HfNbGa (P4/nmm)
functional: DFT-r2SCAN
remark: elastically unstable
D_calc: 10.2 g/cc

Ag2Sn2Te3 (R-3m)
functional: r²SCAN+rVV10
D_calc: 6.96 g/cc
signed distance to the hull of all other phases (positive above): 23 meV atom⁻¹
cohesive energy per atom: 3.12 eV per atom

a-Al0.63Zr0.27Hf0.1O1.685
functional: r²SCAN+rVV10
remark: a learned potential made the glass
material density: 4.75 g/cc

Cu15Au4Ge (P4/mmm)
functional: DFT-r2SCAN
D_calc: 11.67 g/cc
signed distance to the hull of all other phases (positive above): 10 meV atom⁻¹
cohesive energy per atom: 3.82 eV per atom
density of states at the Fermi level: 0.32 per eV per atom

Zn3(PO4)2 (zinc phosphate) (Aea2)
functional: DFT-r2SCAN
D_calc: 4.16 g/cc
signed distance to the hull of all other phases (positive above): 31 meV atom⁻¹
cohesive energy per atom: 4.71 eV per atom
experiment: Zn3(PO4)2 (monoclinic): density = 4 g/cm³ (288 K)

URhGe2 (Immm)
functional: DFT-r2SCAN
D_calc: 10.5 g/cc

BaAgGaSn2 (I-4m2)
functional: DFT-r2SCAN
D_calc: 6.73 g/cc

a-Si0.73P0.27O2.135
functional: r²SCAN+rVV10
remark: a learned potential made the glass
material density: 2.322 g/cc
Young's modulus of elasticity: 61.921 GPa
average cation coordination number: 4.037
average bond length d_avg: 1.602 Å
E_form: -2.750 eV per atom

ordered Mg0.75Hg0.25Po (I-42m)
functional: r²SCAN+rVV10
D_calc: 6.26 g/cc
signed distance to the hull of all other phases (positive above): 21 meV atom⁻¹
cohesive energy per atom: 2.54 eV per atom

RbMnBi (P4/nmm)
functional: rev-vdW-DF2
D_calc: 6.015 g/cc
mean distance to the closest neighbouring atom: 3.105 Å
lattice parameter along the a axis: 4.729 Å
unit cell dimension c: 8.626 Å
mean Bi-site bond distance (CN = 4): 2.840 Å
experiment: a = 4.785 Å (powder, 4.2 K, neutron diffraction)

Fe0.56Co0.24B0.2 amorphous alloy
functional: DFT-r2SCAN
remark: a learned potential made the glass
material density: 7.63 g/cc

ordered CaTe0.5Se0.5 (P-6m2)
functional: r²SCAN+rVV10
D_calc: 4.09 g/cc
cohesive energy per atom: 4.45 eV per atom

CsMnO2 (I-42d)
functional: r²SCAN+U
D_calc: 4.83 g/cc
signed distance to the hull of all other phases (positive above): 120 meV atom⁻¹
density of states at the Fermi level: 0.32 per eV per atom

Al2SiO5 (Imm2)
functional: DFT-r2SCAN
D_calc: 3.09 g/cc
signed distance to the hull of all other phases (positive above): 40 meV atom⁻¹
cohesive energy per atom: 6.42 eV per atom
experiment: Al2SiO5 (andalusite, Pnnm): density = 3.16 g/cm³ (specific gravity of mineral)

La2Pt4CuAl3 (P-4m2)
functional: DFT-r2SCAN
remark: elastically unstable
D_calc: 10.4 g/cc

a-Sn0.4Zn0.29Al0.18Ga0.13O1.555
functional: r²SCAN+rVV10
remark: a learned potential made the glass
material density: 5.67 g/cc

a-SiAlScOxNy (Si:Al:Sc = 45:38:17, O:N = 65:35)
functional: a learned potential
mass density ρm: 2.987 g/cc
number density: 83.755 atoms/nm³
average cation coordination number: 4.405

Zn3Ge2Te5 (R3m)
functional: r²SCAN+rVV10
D_calc: 5.83 g/cc
signed distance to the hull of all other phases (positive above): 37 meV atom⁻¹

amorphous Hf58Zr23La19 oxide
functional: r²SCAN+rVV10
remark: a learned potential made the glass
material density: 7.752 g/cc
Young's modulus of elasticity: 123 GPa
average cation coordination number: 6.42
average bond length d_avg: 2.191 Å
E_form: -3.73 eV per atom

Y2ThNi2 (Immm)
functional: DFT-r2SCAN
D_calc: 7.67 g/cc
signed distance to the hull of all other phases (positive above): -8 meV atom⁻¹
cohesive energy per atom: 5.03 eV per atom
density of states at the Fermi level: 0.83 per eV per atom

Bi3Te2Se (P-3m1)
functional: r²SCAN+rVV10
D_calc: 7.95 g/cc
signed distance to the hull of all other phases (positive above): 2 meV atom⁻¹
cohesive energy per atom: 2.82 eV per atom
density of states at the Fermi level: 0.04 per eV per atom

GeSeS (C2)
functional: DFT-r2SCAN
D_calc: 2.67 g/cc
signed distance to the hull of all other phases (positive above): 20 meV atom⁻¹
experiment: GeSeS (β): density = 3.6 g/cm³ (phase obtained by shock compression)

27.4Ga2O3–51SnO2–21.7ZnO glass (mol%)
functional: r²SCAN+rVV10
remark: a learned potential made the glass
material density: 5.95 g/cc

AuHg8As15 (Cm)
functional: r²SCAN+rVV10
D_calc: 8.61 g/cc
signed distance to the hull of all other phases (positive above): 73 meV atom⁻¹
cohesive energy per atom: 2.25 eV per atom
density of states at the Fermi level: 0.27 per eV per atom